As measured, LaPt2 (Fd-3m) has a volume of 19.63 Å³/atom (diffraction). C15 LaPt2 (Fd-3m) was studied in DFT-PBE, where its volume equals 20 Å³ per atom.